formula & space group & system & functional & remark & result & experimental value \\
\hline
Y3ScSb4 (yttrium scandium antimonide) & Pm-3m, No. 221 & - & PBEsol & - & polycrystalline transverse sound velocity 2.510 km/s; elastic Debye temperature θD 274.5 K & - \\
BaMg3Se4 (barium magnesium selenide) & I-42m, No. 121 & - & HSEsol & - & theoretical VBM–CBM gap 2.49 eV & - \\
Mn2Co3NiGe2 (manganese cobalt nickel germanide) & I-42d, No. 122 & transition: Curie & PBE force theorem & - & θCW (magnetic force theorem) 928 K; width of the magnon spectrum from force-theorem calculations 538 meV; coefficient D of the long-wavelength magnon dispersion ħω ≈ Dq² from the force theorem 469 meV Å² & - \\
half-Heusler NiTiGe & - & - & PET-OMat-S (machine-learned potential) & - & min. optical phonon freq. at Γ (imag. as negative) 235.1 cm-1; Tr(κL)/3 at 300 K 19.43 W/m-K; orientation-averaged phonon thermal conductivity at 300 K for isotopically pure material 21.46 W/m-K & - \\
Sc2GaO6B & P21/m, No. 11 & - & PBEsol & - & formation energy -2.91 eV atom⁻¹ & - \\
intermetallic Sc2Co3Al & P63/mmc, No. 194 & - & r2SCAN & - & formation energy -0.38 eV atom⁻¹ & - \\
CsBC2O6 & C2, No. 5 & - & PBE & - & density ρ 3.04 g/cc; energy above the convex hull of competing phases 12 meV per atom; cohesive energy 5.88 eV atom⁻¹ & - \\
Zr5Pb3Ge (zirconium lead germanide) & P63/mcm, No. 193 & - & r2SCAN & - & net spin moment 0.00 Bohr magnetons per atom & - \\
Cd2SeSO8 & Pm, No. 6 & point defect Bi_Cd (site 2 of 2), sublattice concentration 1/4 & PBE & doubtful & substitutional energy 1.19 eV & - \\
hR3-calcium disilicide & - & - & PBEsol & - & cell volume per atom 21.9 Å³ per atom & CaSi2 (P-3m1): volume 22.25 Å³/atom (diffraction) \\
barium silicide (BaSi2) & P-3m1, No. 164 & in the unit cell of CaSi2 & r2SCAN & - & ρ(300 K) 23.3 μΩ·cm & - \\
wurtzite AlN & P63mc & +1.2% uniaxial strain along [1-100] & PBE & - & cell volume per atom 10.8 Å³ per atom & unstrained AlN (P63mc): volume 10.43 Å³/atom (diffraction) \\